CsKNaH2F (space group I4mm) by DFT (PBEsol) -> static relative permittivity 14.6
NdSF (space group P4/nmm) by r2SCAN meta-GGA -> static relative permittivity 14.9
monoclinic Mg4BiAsN6 (space group Cm), cell parameters taken from Mg4BiSbN6 by r2SCAN meta-GGA -> static relative permittivity 10.7
triclinic LaTeO3F (space group P-1) by r2SCAN meta-GGA -> static relative permittivity 8.9
arsenopyrite-type RhP2 by r2SCAN meta-GGA -> static relative permittivity 25.1
triclinic As2Te3O11 (space group P-1) by r2SCAN and r2SCAN+rVV10 -> static relative permittivity 16.6
tetragonal SrCu2SiS4 (space group I-42m), under biaxial strain of +3.6% in the (001) plane, other dimensions fixed by DFT (PBEsol) (remark: doubtful) -> static relative permittivity 13.0
monoclinic SrCu2F8 (space group C2/m) by r2SCAN and r2SCAN+rVV10 -> static relative permittivity 5.9
monoclinic Ga2O3, under biaxial strain of -1% in the (001) plane by DFT (PBEsol) -> static relative permittivity 11.8; vs experiment: unstrained Ga2O3 (C2/m): static permittivity 10.2 (approximate value)
orthorhombic Ca3CdO4 (space group Cmmm) by r2SCAN0 -> static relative permittivity 13.5
trigonal La6Al2SiS14 (space group P3) by r2SCAN meta-GGA -> static relative permittivity 16.3
trigonal Hf2(CN2)N2 (space group P-3m1) by r2SCAN meta-GGA -> static relative permittivity 17.3
tetragonal CuIn5Se4S4 (space group P-42m) by r2SCAN and r2SCAN+rVV10 -> static relative permittivity 11.6
TaNbCo2Si2 (space group P-4m2), -0.75% biaxial strain in the (001) plane by DFT (PBEsol) (remark: doubtful) -> static relative permittivity 30.9
orthorhombic LiAgCuTaTe4 (space group P222) by DFT (PBEsol) (remark: doubtful) -> static relative permittivity 7.6
orthorhombic BaLaCuTe2Se (space group Cmcm) by r2SCAN and r2SCAN+rVV10 -> static relative permittivity 14.5
monoclinic Ga2AlAs3 (space group C2) by HSEsol -> static relative permittivity 11.7
triclinic K2TlBiI4Br2 (space group P1) by r2SCAN meta-GGA -> static relative permittivity 12.9
Aurivillius-phase PbBi2Nb2O9 (space group Cmc21) by r2SCAN meta-GGA -> static relative permittivity 84.6; vs experiment: static permittivity 170 (orthorhombic, ceramic, 298 K, approximate)
orthorhombic BiCuO2 (space group Immm) by r2SCAN meta-GGA -> static relative permittivity 23.7
Bi2P4O13 (space group C2/c) by r2SCAN meta-GGA -> static relative permittivity 13.5
bixbyite In2O3 (space group Ia-3) by r2SCANh -> static relative permittivity 10.2
BaGa2O4 (space group P21), on the lattice of SrGa2O4 by DFT (PBEsol) -> static relative permittivity 9.1
monoclinic Ca4LaO(BO3)3 (space group Cm) by r2SCAN meta-GGA -> static relative permittivity 11.4; vs experiment: static permittivity 14.3 (along b, free permittivity ε22)
rhombohedral BiAlO3 (space group R3c) by r2SCAN meta-GGA -> static relative permittivity 47.6; vs experiment: static permittivity 94.2 (rhombohedral, ceramic, 298 K)
monoclinic K3SmAs2S8 (space group C2/c) by r2SCAN and r2SCAN+rVV10 -> static relative permittivity 9.3
cubic Ba6ZrS8 (space group Fm-3m) by DFT (PBEsol) -> static relative permittivity 14.0
monoclinic Y2MgRhO6 (space group P21/c) by PBEsol+U -> static relative permittivity 19.6
orthorhombic NaLa(CO3)2 (space group Pmc21) by r2SCAN meta-GGA -> static relative permittivity 9.2
SrCa3Sn2 (space group Pmc21) by r2SCAN meta-GGA -> static relative permittivity 24.1
monoclinic GaAlO3 (space group Cm) by DFT (PBEsol) (remark: doubtful: it relaxed to a cell whose proportions differ from the given one's by over 8%) -> static relative permittivity 6.0
Hf2TiO6 (space group C2/m) by r2SCAN meta-GGA -> static relative permittivity 21.8